Simulation summary

hexagonal Sr2Ag9Zn6 (P6/mmm) was studied in r²SCAN, where its bare intraband plasma frequency ħω_p equals 5.32 eV, its lowest unscreened intraband plasma energy over electric-field directions equals 4.22 eV, its energy of the lowest-lying plasmon equals 8.79 eV, its plasmonic quality factor −ε1/ε2 at 633 nm equals 1.3, its αs (opaque sample) equals 24 % and its VLT (10 nm film) equals 40 %.
tetragonal LuScSe4 (P4mm) (1 + 1 superlattice) was studied in DFT-LDA (remark: doubtful: it includes the strain energy of another functional's geometry), where its E_form equals -1.4 eV/atom.
In3Te4 (R-3m) was studied in r2SCAN+rVV10, where its area-normalized exfoliation energy equals 18.3 meV/Å².
Within HSE, IrSbS (Pca21) is found to have a calculated band gap Eg of 1.8 eV.
Within r²SCAN, monoclinic Ca6AuGa (P2_1/m) is found to have a largest atom-resolved magnetic moment of 0.04 μ_B, a volume magnetization μ0M of 0.03 T and a magnitude of the spin polarisation of the Fermi-level density of states of 20 %.
orthorhombic YZr2Cu4Si4 (Immm) was studied in r²SCAN, where its Im ε_inter at ħω = 0.5 eV equals 38, its Im ε_inter at ħω = 0.75 eV equals 24, its Im ε_inter at ħω = 1 eV equals 19, its Im ε_inter at ħω = 1.25 eV equals 19, its Im ε_inter at ħω = 1.5 eV equals 21 and its Im ε_inter at ħω = 2 eV equals 22.
As measured, Ga2Sn2S5 (Pna21) has a volume of 23.33 Å³/atom (diffraction). Ga2Sn2S5 (Pna21) was studied in PBE0, where its volume per atom equals 24 Å³/atom.
Within r²SCAN, La2FeAuC (P4/mmm) is found to have a La-5d N(EF) per eV per La atom of 0.75, a La-4f N(EF) per eV per La atom of 0.072, a Fe-3d N(EF) per eV per Fe atom of 0.47, an Au-5d N(EF) per eV per Au atom of 0.091 and a C-2p N(EF) per eV per C atom of 0.060.
cubic NiInGa (F-43m) was studied in r²SCAN, where its shear modulus G equals 37.8 GPa, its Young's modulus E equals 101 GPa, its Poisson's ratio σ equals 0.34, its density ρ equals 7.81 g/cm3, its bulk modulus under hydrostatic loading equals 104 GPa and its universal anisotropy equals 0.03.
YSn2Te4 (Cmcm) was studied in r2SCAN+rVV10, where its CIELAB lightness L* equals 75, its CIELAB red-green coordinate a* equals 4, its CIELAB b* (+ yellow, − blue) equals 0.00 and its CIE 1976 a,b chroma equals 4.
Within r²SCAN, orthorhombic Sc6Co2Ni (Immm) is found to have a mean net atomic charge of Sc from Bader analysis of 1.13 e, a mean net atomic charge of Co from Bader analysis of -2.10 e and a mean net atomic charge of Ni from Bader analysis of -2.56 e.
the orthorhombic Ba4Pd2HfO8(001) surface (Immm) (slab: large) was studied in the study of adsorption in HSE06 (starting from r2SCAN's structures), where its ΔE_ads(CO) at the HSE06 level equals -0.64 eV.